Simulation summary

Task: estimate the PET-OMat-S (machine-learned potential) result for O3-NaO₂Sc (2 GPa).
Answer: V/N 12 Å³/atom
Experiment gives NaO2Sc (R-3m) at ambient pressure a volume of 11.77 Å³/atom (diffraction).

Task: estimate the DFT-PBE result for the (111) surface of Ta3Cu [Pm-3m] (9.3 Å film).
Answer: average DOS within approximately ±0.2 eV of the Fermi level 1.224 states/eV per atom

Task: estimate the DFT-PBE result for Rb₃W [Fm3̄m] (remark: doubtful: the cell and its end members may not have kept one structure).
Answer: alloy formation energy referenced to the Im3̄m phases of rubidium and tungsten 2030 meV/atom

Task: estimate the DFT-r2SCAN result for B₂O₆Zn₃ [Pnnm].
Answer: hydrogenic donor binding energy 56.95 meV, donor Bohr radius 11.0 angstrom and effective static dielectric constant seen by a point charge 11.5

Q: What does optB88-vdW give for vacancy-ordered double perovskite Cs2SnCl6 [Fm-3m]?
A: The E_f is -1.8 eV per atom.

Q: What does DFT-r2SCAN give for Ti2VN3 [I4/mmm] (no spin)?
A: The crystallographic density D_x is 5.67 g/cm³, the atomisation energy per atom is 6.42 eV per atom and the N(E_F) is 0.498 per eV per atom.

Q: What does DFT-r2SCAN give for H₃ScTi [P4/nmm]?
A: The E_f is -0.6 eV per atom.

Task: estimate the GLLB-SC result for NaTaN2 [R-3m].
Answer: reciprocal of the direction-averaged inverse hole effective mass 0.403 mₑ

Q: What does DFT-r2SCAN give for thiospinel CoRh₂S₄ [Fd3̄m]?
A: The crystallographic density D_x is 5.51 g/cm³, the E_compound − E_competing phases is -18 meV/atom and the atomisation energy per atom is 4.53 eV per atom.

Task: estimate the DFT (LDA) result for Ag₃Rh [P6̄m2] (at the lattice parameters of Ru₃Rh) (remark: doubtful).
Answer: net magnetic moment μ 0.0 μB/atom

Task: estimate the DFT-r2SCAN result for TlBiO2 [Pmm2].
Answer: computed E_g 0.9 eV

Task: estimate the DFT-r2SCAN result for nickelskutterudite (As₃Ni) [Im3̄].
Answer: crystallographic density D_x 6.50 g/cm³, E_compound − E_competing phases 18 meV/atom, atomisation energy per atom 3.51 eV per atom and N(E_F) 0.59 per eV per atom
Experimentally, it has a density of 6.5 g/cm³ (chloanthite).

Task: estimate the PW91 result for ordered Sc₀.₂₅Ga₀.₂₅Al₀.₅N [P4mm].
Answer: computed direct band gap 0.790 eV

Q: What does DFT-PBEsol give for a (110) film of BeFeNiSi (about 8 Å thick, with Ga for the outermost Be) (remark: doubtful)?
A: The largest atomic spin magnetic moment is 0.260 Bohr magnetons.

Q: What does DFT-r2SCAN give for CH₂O₂ [Pna2₁]?
A: The computed E_g^dir is 5.68 eV.

Task: estimate the DFT-r2SCAN result for CdF₄Na₂ [I4̄2d].
Answer: crystallographic density D_x 4.66 g/cm³, E_compound − E_competing phases 23 meV/atom and atomisation energy per atom 3.70 eV per atom

Q: What does DFT-r2SCAN give for AgCu₂Ir [P4/mmm]?
A: The elastic tensor component C44 is 102.7 GPa, the polarization-averaged intraband plasma energy is 6.337 eV, the ab-plane unscreened plasma frequency is 6.410 eV, the unscreened plasma frequency along c is 6.189 eV, the bulk resistivity × MFP, directional mean is 7.744 10⁻¹⁶ Ω m² and the resistivity–mean free path product in the basal plane is 7.726 10⁻¹⁶ Ω m².

Task: estimate the DFT-r2SCAN result for Fe₉O₁₆Si₃ [C2].
Answer: V/N 10 Å³/atom

Task: estimate the DFT-r2SCAN result for F₂LiO₂Ta [Cmmm].
Answer: crystallographic density D_x 6.35 g/cm³, E_compound − E_competing phases 68 meV/atom and atomisation energy per atom 6.00 eV per atom

Q: What does DFT-PBEsol give for Ca2PCl [R-3m]?
A: The computed E_g is 1.3 eV.

Q: What does DFT-HSE06 give for INO₂ [P4bm]?
A: The computed E_g is 2.2 eV.

Q: What does DFT-PBE give for GaLi₄PbRh₂ [I4̄2d]?
A: The crystallographic density D_x is 7.07 g/cm³, the E_compound − E_competing phases is 34 meV/atom, the atomisation energy per atom is 3.32 eV per atom and the N(E_F) is 0.40 per eV per atom.

Task: estimate the r2SCAN+rVV10 result for K₂P₃ [Fmmm].
Answer: net magnetic moment μ 0.0 μB/atom

Q: What does MACE-MPA-0 (machine-learned potential) give for AlPt₂Ta [P4/mmm]?
A: The V/N is 15 Å³/atom.